Calculated properties

Formula, Symmetry, System, Functional, Remark, Result, lab value
ordered Pd2Ge0.5Si0.5, "P4/mmm, no. 123", -, PBEsol+DMFT, -, Sommerfeld coefficient γ 2.424 mJ/(mol K²), -
AgIn-based alloy with site fractions of 3/10 Pt on the Ag sublattice and 1/10 Ga on the In sublattice, -, -, r²SCAN, it fails the test of stability, excess volume relative to the pure elements -6.27 %; enthalpy of formation -0.1880 eV/atom; ΔE vs. competing phases 0.1170 eV/atom, -
SrPd2As2, I4/mmm, -, PET-OMAD-S (machine-learned potential), -, lowest q = 0 optical phonon frequency ν_opt (minus sign if imaginary) 26.52 1/cm; αV/3 (300 K) 18.47 ppm/K; Grüneisen γ(300 K) 2.286; constant-pressure heat capacity (Cp) at room temperature 125.10 J/(mol K); entropy at 298.15 K 210.10 J/(mol K), "heat capacity = 124 J/(mol K) (300 K, relaxation calorimetry)"
YAgO2, "R-3m, no. 166", -, first-order quasi-harmonic phonons in HSE06 (with r²SCAN's k-mesh correction), -, "HSE06 direction-averaged linear CTE at room temperature 4.7 ppm/K; HSE06 mean CLTE, 300 K to 1000 K 5.9 ppm/K; thermodynamic Grüneisen parameter at room temperature calculated with the HSE06 hybrid functional 0.74; HSE06-calculated thermal pressure slope αV·KT at room temperature 1.55 MPa/K; HSE06-calculated bulk modulus in the Reuss approximation at room temperature 108.1 GPa; heat capacity at constant pressure at 300 K by HSE06 83.6 J/(mol K)", -
RuAl2, I4/mmm, "(101) surface, 5.9 Å film", PBEsol+DMFT, -, Sommerfeld coefficient γ 4.170 mJ/(mol K²), -
La4Sb3Te, "P2/c, no. 13", -, r²SCAN+rVV10, -, energy above the convex hull 0.0 meV atom⁻¹; cohesive energy of the solid 5.12 eV atom⁻¹; density of states at the Fermi level 0.30 per eV per atom; γ_band 5.68 mJ/(mol K²); density ρ 6.30 g cm⁻³; formation energy with SOC -1.643 eV atom⁻¹, -
Ta2WVSe8, "P3m1, no. 156", on the lattice of Ta2WVS8, PBEsol+DMFT, -, Sommerfeld coefficient γ 28.97 mJ/(mol K²), -
Cs2Bi4Se7, "P2_1/m, no. 11", -, "r²SCAN+rVV10, harmonic, at constant volume", -, "molar heat capacity at constant volume at 298 K (harmonic, r²SCAN) 317 J/(mol K)", -
Sc7Ni2Te2, "Imm2, no. 44", -, PBEsol+DMFT, -, Sommerfeld coefficient γ 26.04 mJ/(mol K²), -
TiAl, P-6m2, -, r²SCAN, -, lowest q = 0 optical phonon frequency ν_opt (minus sign if imaginary) 187.8 1/cm; αV/3 (300 K) 9.533 ppm/K; CTE perpendicular to c at room temperature 13.42 ppm/K; c-axis coefficient of thermal expansion (CTE) at room temperature 1.756 ppm/K; Grüneisen γ(300 K) 1.372; constant-pressure heat capacity (Cp) at room temperature 47.26 J/(mol K), "TiAl (L1_0, P4/mmm): linear thermal expansion coefficient = 11 10⁻⁶/K; TiAl (P4/mmm): heat capacity = 49.24 J/(mol K) (298 K); TiAl (γ, P4/mmm): linear thermal expansion coefficient = 11 10⁻⁶/K (polycrystal, 300 K)"
CoAg3Al4, "C222, no. 21", -, PBEsol+DMFT, -, Sommerfeld coefficient γ 9.872 mJ/(mol K²), -
Ca4ZrTa3N8, "R-3m, no. 166", -, r²SCAN, -, energy above the convex hull 13 meV atom⁻¹; cohesive energy of the solid 6.28 eV atom⁻¹; density of states at the Fermi level 0.27 per eV per atom; γ_band 10.1 mJ/(mol K²); density ρ 7.65 g cm⁻³; formation energy with SOC -1.516 eV atom⁻¹, -
PbPo, "Fm-3m, no. 225", -, r²SCAN+rVV10, -, 50 K vibrational entropy 34.6 J/(mol K); 100 K vibrational entropy 65.0 J/(mol K); 200 K vibrational entropy 98.4 J/(mol K); 298 K vibrational entropy 118.0 J/(mol K); 600 K vibrational entropy 152.8 J/(mol K); 1000 K vibrational entropy 178.2 J/(mol K), -
MgGa2SnN4, "Pmn2_1, no. 31", -, "r²SCAN, harmonic, at constant volume", -, "molar heat capacity at constant volume at 298 K (harmonic, r²SCAN) 143.2 J/(mol K)", -
ScNi2Al5, "Immm, no. 71", -, PBEsol+DMFT, -, Sommerfeld coefficient γ 5.984 mJ/(mol K²), -
Ni2SnSb, "P-6m2, no. 187", +1.5% biaxial strain in the (11-20) plane, PBEsol+DMFT, -, Sommerfeld coefficient γ 6.480 mJ/(mol K²), -